Calculated properties

Calculations on orthorhombic TlNpF5 [Immm] with r2SCAN shifted to the HSE06 gap yield a refractive index at long wavelengths of 1.49, an electronic permittivity of 2.23, a refractive index at 589 nm of 1.51, a birefringence at long wavelengths of 0.052, a birefringence at 589 nm of 0.055 and a Abbe number of 53.

Calculations on orthorhombic Cs2RbSiF7 [Cmmm] with r2SCAN shifted to the HSE06 gap yield a refractive index at long wavelengths of 1.46, an electronic permittivity of 2.14, a refractive index at 589 nm of 1.47, a birefringence at long wavelengths of 0.005, a birefringence at 589 nm of 0.006 and a Abbe number of 100.

Calculations on monoclinic Na2MgZrSe4 [P2/m] with r2SCAN shifted to the HSE06 gap yield a refractive index at long wavelengths of 2.59, an electronic permittivity of 6.72, a refractive index at 589 nm of 2.79, a birefringence at long wavelengths of 0.280, a birefringence at 589 nm of 0.416 and an onset of direct absorption at 1 per μm of 1.54 eV.

With r2SCAN shifted to the HSE06 gap + SOC, we obtain for Ba2MgBi2 [Ibam] a refractive index at long wavelengths of 3.29, an electronic permittivity of 10.9, a refractive index at 589 nm of 3.51, a birefringence at long wavelengths of 0.168, a birefringence at 589 nm of 0.364 and an onset of direct absorption at 1 per μm of 0.98 eV.

With r2SCAN+rVV10 shifted to the HSE06 gap, we obtain for tetragonal Ho4RuBr5 [P42/nnm] a refractive index at long wavelengths of 2.96, an electronic permittivity of 8.74, a refractive index at 589 nm of 2.66, a birefringence at long wavelengths of 0.090, a birefringence at 589 nm of 0.083 and an onset of direct absorption at 1 per μm of 0.96 eV.

With r2SCAN shifted to the HSE06 gap, we obtain for triclinic RbNa5Be8O11 [P-1] a refractive index at long wavelengths of 1.58, an electronic permittivity of 2.48, a refractive index at 589 nm of 1.59, a birefringence at long wavelengths of 0.025, a birefringence at 589 nm of 0.027 and a Abbe number of 60.

Calculations on triclinic C10H28Co2N2O18 [P-1] with r2SCAN+U+rVV10 shifted to the HSE06 gap yield a refractive index at long wavelengths of 1.61, an electronic permittivity of 2.60, a refractive index at 589 nm of 1.63, a birefringence at long wavelengths of 0.125, a birefringence at 589 nm of 0.132 and a Abbe number of 58.

Calculations on monoclinic KEuPS4 [P21/m] with r2SCAN+rVV10 shifted to the HSE06 gap yield a refractive index at long wavelengths of 2.10, an electronic permittivity of 4.40, a refractive index at 589 nm of 2.24, a birefringence at long wavelengths of 0.083, a birefringence at 589 nm of 0.141 and an onset of direct absorption at 1 per μm of 2.31 eV.

With r2SCAN+rVV10 shifted to the HSE06 gap, we obtain for rhombohedral Rb2HgPaCl6 [R3] a refractive index at long wavelengths of 1.59, an electronic permittivity of 2.54, a refractive index at 589 nm of 1.61, a birefringence at long wavelengths of 0.002, a birefringence at 589 nm of 0.003 and a Abbe number of 40.

With r2SCAN+rVV10 shifted to the HSE06 gap, we obtain for monoclinic C12H14O4Zn [Cc] a refractive index at long wavelengths of 1.65, an electronic permittivity of 2.73, a refractive index at 589 nm of 1.67, a birefringence at long wavelengths of 0.068, a birefringence at 589 nm of 0.072 and a Abbe number of 61.

With r2SCAN+rVV10 shifted to the HSE06 gap, we obtain for trigonal Ac2HgO2S2 [P-3m1] a refractive index at long wavelengths of 2.12, an electronic permittivity of 4.48, a refractive index at 589 nm of 2.19, a birefringence at long wavelengths of 0.375, a birefringence at 589 nm of 0.436 and a Abbe number of 20.

Calculations on orthorhombic C3H8MnN2O6 [Pna21] with r2SCAN+U+rVV10 shifted to the HSE06 gap yield a refractive index at long wavelengths of 1.55, an electronic permittivity of 2.40, a refractive index at 589 nm of 1.56, a birefringence at long wavelengths of 0.024, a birefringence at 589 nm of 0.025 and a Abbe number of 54.

Calculations on orthorhombic Na2InCrF8 [Cmmm] with r2SCAN+U shifted to the HSE06 gap yield a refractive index at long wavelengths of 1.44, an electronic permittivity of 2.08, a refractive index at 589 nm of 1.45, a birefringence at long wavelengths of 0.051, a birefringence at 589 nm of 0.054 and a Abbe number of 73.

Calculations on monoclinic Na2AlRh2O6 [C2/m] with r2SCAN shifted to the HSE06 gap yield a refractive index at long wavelengths of 2.31, an electronic permittivity of 5.35, a refractive index at 589 nm of 2.28, a birefringence at long wavelengths of 0.666, a birefringence at 589 nm of 1.230 and an onset of direct absorption at 1 per μm of 1.99 eV.

With r2SCAN+U shifted to the HSE06 gap, we obtain for Na2CuCrF7 [Pnma] a refractive index at long wavelengths of 1.45, an electronic permittivity of 2.11, a refractive index at 589 nm of 1.46, a birefringence at long wavelengths of 0.047, a birefringence at 589 nm of 0.053 and a Abbe number of 58.

Measurements on MoS2 (P63/mmc) find a refractive index of 4.7 (molybdenite, at 589.3 nm), an electronic permittivity of 6.2 (single crystal, along c, oscillator fit to polarized infrared reflectance) and a size of the birefringence of 1.34 (layered, uniaxial, at 1550 nm, optically negative, spectroscopic ellipsometry). With r2SCAN+rVV10 shifted to the HSE06 gap, we obtain for 2H-molybdenum(IV) sulfide [P63/mmc] a refractive index at long wavelengths of 3.45, an electronic permittivity of 11.9, a refractive index at 589 nm of 4.58, a birefringence at long wavelengths of 0.812, a birefringence at 589 nm of 2.047 and an onset of direct absorption at 1 per μm of 2.12 eV.